Formula  Space group  Case  Theory  Remark  Result  experiment
RbAgPd2F6  Pmn21  -  r2SCAN  -  mass density 5.77 g cm⁻³; decomposition energy ΔE_d (compound minus competing phases) 22 meV atom⁻¹; energy of cohesion 3.42 eV/atom  -
face-centered cubic Ti  -  +0.8% biaxial strain in the (111) plane  optB86b-vdW  -  N(E) within ~0.2 eV of E_F 1.702 states/eV per atom; mean carrier speed at the Fermi energy 3.466 10⁵ m/s; direction-averaged Drude plasma frequency 5.905 eV; intraband plasma energy for polarisation parallel to the basal plane 5.930 eV; c-axis unscreened plasma energy 5.854 eV; orientationally averaged ρλ figure of merit 5.363 10⁻¹⁶ Ω m²  unstrained Ti (P63/mmc): plasma energy 2.52 eV (Drude fit by eye to infrared optical constants)
ordered W0.75Mo0.25S2  P-6m2  +1% uniaxial strain along [1-100]  GFN1-xTB (tight binding)  without LO-TO splitting  highest-frequency Γ mode without LO–TO splitting 447 cm^-1  -
rutile OsO2  -  +2% biaxial strain in the (001) plane  PET-OMAD-S (machine-learned potential)  -  strain-induced change in total energy 10.15 meV atom⁻¹; average in-plane stress (tensile positive) 7.252 GPa  -
ordered Sr0.5Ca0.5SiN2  P2_1  -  r2SCAN  -  mass density 3.74 g cm⁻³; decomposition energy ΔE_d (compound minus competing phases) 18 meV atom⁻¹; energy of cohesion 5.44 eV/atom  -
NaCdAs  P4/nmm  -  HSE06  -  theoretical band gap 0.5 eV  -
Ni5Ga6  P4/mmm  -  r2SCAN  -  magnetization M 0.0 Bohr magnetons per atom  -
cubic BaZrO3  -  -  LDA  -  average high-frequency dielectric constant 4.930  electronic permittivity 4
MgRh2Cd  Fm-3m  -  PBEsol  -  mass density 9.25 g cm⁻³; density of states at the Fermi level 0.64 per eV per atom  -
CsAgPdCl6  F-43m  -  HSE06  -  theoretical smallest direct gap 1.15 eV  -
melilite-type Sr2MnGe2O7  -  -  r2SCAN+U  -  mass density 4.42 g cm⁻³; decomposition energy ΔE_d (compound minus competing phases) -7 meV atom⁻¹  -
RuP3  C2/c  -  the learned potential PET-MAD, at its own relaxed structure and not DFT's  -  volume after relaxation with a machine learning potential 15.41 A^3/atom; ML-potential energy of formation for structures optimised with the same potential -0.558 eV/atom; ΔE_MLIP vs. competing phases (all phases MLIP-relaxed) 42 meV atom⁻¹  -
Li2ZnF4  Cmmm  -  rev-vdW-DF2  -  formation energy per atom -2.7 eV/atom  -
Sc5AlN6  C2/m  -  LDA  -  a 10.25 Å; b 3.095 Å; cell parameter along the c axis 8.786 Å  -
BaB2O3F2  P2_1  -  PBE  -  mass density 4.49 g cm⁻³; decomposition energy ΔE_d (compound minus competing phases) 0 meV atom⁻¹; energy of cohesion 6.21 eV/atom  -
LuOI  P4/ncc  -  r2SCAN+rVV10  -  mass density 7.38 g cm⁻³; decomposition energy ΔE_d (compound minus competing phases) 13 meV atom⁻¹; energy of cohesion 5.90 eV/atom  -